Simulation summary

| Compound | Symmetry | System | experiment | Functional | Remark | Result |
|---|---|---|---|---|---|---|
| PbInO5As | C2/c, no. 15 | - | - | r²SCAN shifted to the HSE06 gap | - | onset of direct absorption at 1 per μm 4.88 eV; calculated onset above band gap 0.15 eV; onset of direct absorption at 10 per μm 4.95 eV; direct absorption at 589 nm 0.00 per μm; efficiency of an ideal solar cell 0.5 μm thick by direct absorption 0.0 % |
| CsF4 | P21/c, no. 14 | - | - | r²SCAN | - | electron density of states mass 23 m_e; effective density of conduction states at 300 K 2.8e+21 per cm³; distance to the next conduction band 0.00 eV; hole mass 17 m_e; hole density of states mass 19 m_e; effective density of valence states at 300 K 2e+21 per cm³ |
| FeN4 | C2/m | - | - | r²SCAN | - | nearest neighbours (N–N) 1.33 Å; nearest neighbours (Fe–N) 1.86 Å |
| ordered Ca3BiAs0.5P0.5 | P21/c, no. 14 | As vacancy (V_{As}) | - | r²SCAN+rVV10 with HSE06 band edges | - | zero phonon line (electron capture at charge +2) 0.69 eV; relaxation energy (electron capture at charge +2) 0.31 eV; mean phonon energy (electron capture at charge +2) 21 meV; lower bound on the Huang Rhys factor (electron capture at charge +2) 14.6; classical barrier to nonradiative capture (electron capture at charge +2) 0.12 eV; emission peak if radiative (electron capture at charge +2) 0.38 eV |
| C12H24Cl2CuMn2N4O8 | P-1, no. 2 | - | - | r²SCAN+rVV10 | - | formation energy -0.61 eV per atom |
| Cu3Au-type Ni3Mn | - | ε = +2% along [110], all other strain components zero | unstrained Ni3Mn (Cu3Au(L1_2) type, ordered, Pm-3m): saturation moment per atom = 1.1 μB (extrapolated to 0 K, highest reported value) | rVV10+SOC | - | magnetic moment 1.20 μB per atom |
| ThMoB4 | Cmmm | - | - | r²SCAN | - | mean interband ε2 from 800 to 2500 nm 21 |
| CrW5V2 | Pbam, no. 55 | - | - | r²SCAN | - | field gradient Vzz (V) 0.82 ×10²¹ V/m²; field gradient's asymmetry (V) 0.81; quadrupole coupling size (V) 1.03 MHz; highest NQR line (V) 0.205 MHz; field gradient Vzz (Cr) -1.20 ×10²¹ V/m²; field gradient's asymmetry (Cr) 0.55 |
| LaAuGe | P63mc | - | - | r²SCAN with spin–orbit coupling | The undoped crystal's own electrons and holes change the coefficient by 10 μV/K or more up to 10²⁰ per cm³ at 300 K, up to 10²⁰ at 600 K and up to 10²¹ at 900 K, and the second set's often at heavier doping and lower temperature too. Those values, of which some even have their sign reversed, hang on the overlap, and on giving electrons and holes the same relaxation time. r2SCAN can close a real gap | undoped Seebeck coefficient (300 K) -8 μV/K; undoped Seebeck coefficient (900 K) -7 μV/K |
| ordered Hf0.5Zr0.5O2 | Pc, no. 7 | Al–Mg complex (Al_{Zr}–Mg_{Hf}), compositionally ordered alloy | - | HSE | Al_Zr–Mg_Hf can rearrange into a lower defect | binding energy (positive if they attract) (Fermi level at mid-gap) -0.08 eV; binding energy (positive if they attract) (Fermi level at the conduction band's bottom) -0.08 eV |
| chalcopyrite silver selenogallate | - | - | band gap = 1.81 eV (298 K, direct) | SCAN | - | calculated band gap 0.68 eV |
| Sr2Pt4As3 | I-4m2 | - | - | r²SCAN | - | resistivity times mean free path along worst axis 68.8 ×10⁻¹⁶ Ω m² |
| GaMgF5 | C2221, no. 20 | native F interstitial (F_{i}) | - | r²SCAN with HSE06 band edges | - | unpaired electrons (charge +1) 0.00; unpaired electrons (charge 0) 1; unpaired electrons (charge -1) 0.00 |
| calcium dicarbide | Immm, no. 71 | - | CaC2 (CaC2-I, tetragonal, I4/mmm): bulk modulus = 62 GPa (powder, in situ high-pressure XRD); CaC2 (tetragonal, I4/mmm): density = 2.22 g/cm³ (298 K) | r²SCAN | - | shear modulus 19.6 GPa; Young's modulus 53.3 GPa; Poisson ratio 0.36; density 2.17 g/cm³; hydrostatic bulk modulus 61.2 GPa; universal anisotropy index 8.9 |
| SrBa2Cl6 | Immm, no. 71 | (110)-oriented surface, 8.2 Å slab | - | GGA-PBEsol | - | surface electron affinity 1.72 eV |
| CuPN2 | I-42d, no. 122 | [001] axis strained uniaxially by -2.4% | - | DFT-LDA | - | energy relative to the unstrained cell 3.886 meV/atom; uniaxial stress, positive in tension -5.423 GPa |
| Na5LuW4O16 | I41/a | - | - | r²SCAN shifted to the HSE06 gap | - | onset of direct absorption at 1 per μm 6.21 eV; calculated onset above band gap 0.11 eV; onset of direct absorption at 10 per μm 6.35 eV; direct absorption at 589 nm 0.00 per μm; efficiency of an ideal solar cell 0.5 μm thick by direct absorption 0.0 % |
| P-3m1 PtSe2(0001) on P63/m Si3N4(0001) | - | - | - | r²SCAN+rVV10 | - | shortest distance across 2.50 Å; interface dipole -1.09 eV |
| Mo2Lu2O7 | I41/a, no. 88 | - | - | r²SCAN+U | - | calculated least direct gap 1.29 eV; calculated band gap with spin-orbit coupling 0.92 eV |
| Ca2Ba2Sb2S | I4/mmm, no. 139 | - | - | HSE06 with spin–orbit coupling | - | undoped Seebeck coefficient (a, 600 K) -146 μV/K; undoped Seebeck coefficient (a, 900 K) -153 μV/K |
| Sn2MnSr3O9 | P-3m1, no. 164 | - | - | r²SCAN+U | - | mean Bader basin volume (Sr) 16.0 Å³; mean Bader basin volume (Mn) 6.6 Å³; mean Bader basin volume (Sn) 9.1 Å³; mean Bader basin volume (O) 12.8 Å³ |
| TiZrN2O | C2/m, no. 12 | - | - | HSE | - | formation energy -2.15 eV per atom |
| Zr3P | Pnma, no. 62 | - | - | r²SCAN | - | density 6.35 g/cm³; energy above competing phases 19 meV/atom; cohesive energy 6.04 eV/atom; states at Fermi level 0.81 per eV per atom |
| RuBe2 | P63/mmc | (10-11) surface | - | r²SCAN | - | surface energy 2.77 J/m² |